First-principles data

AgAlP<sub>2</sub>S<sub>6</sub> (space group C2) was studied in r2SCAN+rVV10, where its bulk/shear modulus ratio equals 1.78, its speed of sound (longitudinal) equals 4.45 km/s, its transverse wave speed c<sub>T</sub> equals 2.52 km/s, its Debye-averaged speed of sound equals 2.80 km/s, its T<sub>Debye</sub> equals 305 K and its glass limit of κ<sub>lat</sub> equals 0.71 W/m-K.

Sc<sub>8</sub>Co<sub>2</sub>Ag (space group Imm2) was studied in r2SCAN meta-GGA, where its formation energy from the elements equals -0.14 eV atom⁻¹.

Within r2SCAN with HSE06 band edges, the Sb<sub>Si</sub> defect in beta-trisilicon tetranitride (space group P6<sub>3</sub>/m) (in the growth that favours it most) is found to have a formation energy (charge +1, Fermi level at VBM) of 2.32 eV, a formation energy (charge 0, Fermi level at VBM) of 5.67 eV, a formation energy (charge -1, Fermi level at VBM) of 8.05 eV, a formation energy (charge -2, Fermi level at VBM) of 13.12 eV and a formation energy (charge -3, Fermi level at VBM) of 18.34 eV.

Rb2GdScO4 (space group P2/m) (gap: HSE06, wavelength: 589, thickness: 500) was studied in r2SCAN+rVV10, where its calculated E<sub>P</sub> at the smallest direct gap equals 0.19 eV.

SnGeSiO<sub>6</sub> (space group P312) was studied in HSE06 hybrid DFT, where its ion-clamped dielectric constant equals 3.72, its refractive index n equals 1.93, its birefringence Δn equals 0.035, its below-gap reflectance equals 0.101 and its α<sub>el</sub> equals 9.80 Å³ per formula unit.

SrAg<sub>3</sub>In<sub>4</sub> (space group P4/mmm) was studied in r2SCAN meta-GGA, where its intraband plasma frequency equals 6.16 eV, its rms band velocity at the Fermi level equals 9.49 ×10⁵ m/s, its resistivity–mean free path product (ρλ) equals 13.1 ×10⁻¹⁶ Ω m², its lowest free-carrier plasma energy equals 4.37 eV, its highest plasma frequency ω<sub>p</sub> in any direction equals 6.89 eV and its ρλ product along the best axis equals 10.7 ×10⁻¹⁶ Ω m².

YbHg (space group Pm-3m) was studied in r2SCAN meta-GGA, where its unit-cell parameter a equals 3.702 Å, its volumetric mass density equals 12.23 g/cm3, its mean NN distance equals 3.206 Å and its shortest interatomic distance equals 3.206 Å. In experiments on YbHg (Pm-3m), a = 3.731 Å (diffraction).

Within r2SCAN+U, ScV(PO<sub>4</sub>)<sub>2</sub> (space group C2/m) is found to have a net magnetization of 0.00 μB/atom.

Within DFT-LDA, V2Cr2Al5 (space group Immm) (+1% biaxial strain in the (001) plane) is found to have a net magnetization of 0.22 μB/atom.

Within r2SCAN meta-GGA, HfNi<sub>2</sub>ZnSb<sub>2</sub> (space group I-42d) is found to have an average Hf Bader charge of 1.60 e, an average Ni Bader charge of -0.67 e, an average Zn Bader charge of 0.48 e and an average Sb Bader charge of -0.37 e.

Within r2SCAN+rVV10, FeVSe<sub>4</sub> (space group Cm) is found to have a net magnetization of 0.086 T and a spin polarisation P(E<sub>F</sub>) of -26 %.

LaY<sub>2</sub>Pd<sub>2</sub>AgIn<sub>3</sub> (space group Amm2) was studied in r2SCAN meta-GGA, where its L* equals 78, its colour parameter a* equals 1, its colour coordinate b* equals 1 and its C* equals 2.

Within rSCAN, CsNaPdH<sub>2</sub> (space group R3m) is found to have a calculated minimum direct band gap of 2.043 eV.

Sc<sub>2</sub>Pt<sub>9</sub>Zn (space group P4/mmm) was studied in r2SCAN meta-GGA, where its magnitude of the Zn quadrupole coupling constant equals 0.771 MHz and its max. NQR freq. (Zn) equals 0.231 MHz.

Sc<sub>3</sub>Cu<sub>2</sub> (space group P4/mbm) was studied in r2SCAN meta-GGA, where its Cu-site V<sub>zz</sub> equals -3.89 ×10²¹ V/m², its copper electric field gradient (EFG) asymmetry parameter equals 0.79, its magnitude of the Cu quadrupole coupling constant equals 20.7 MHz and its max. NQR freq. (Cu) equals 11.4 MHz.

Nb<sub>5</sub>Ir<sub>7</sub> (space group Pmm2) was studied in r2SCAN meta-GGA, where its formation energy from the elements equals -0.53 eV atom⁻¹.